The measured electron affinity of Na is 0.55 eV. What is the electron affinity of Mg? It is zero or negative, since the atom doesn't bind an extra electron. The electron affinity of Al is 0.43 eV. The electron affinity of Si is 1.39 eV.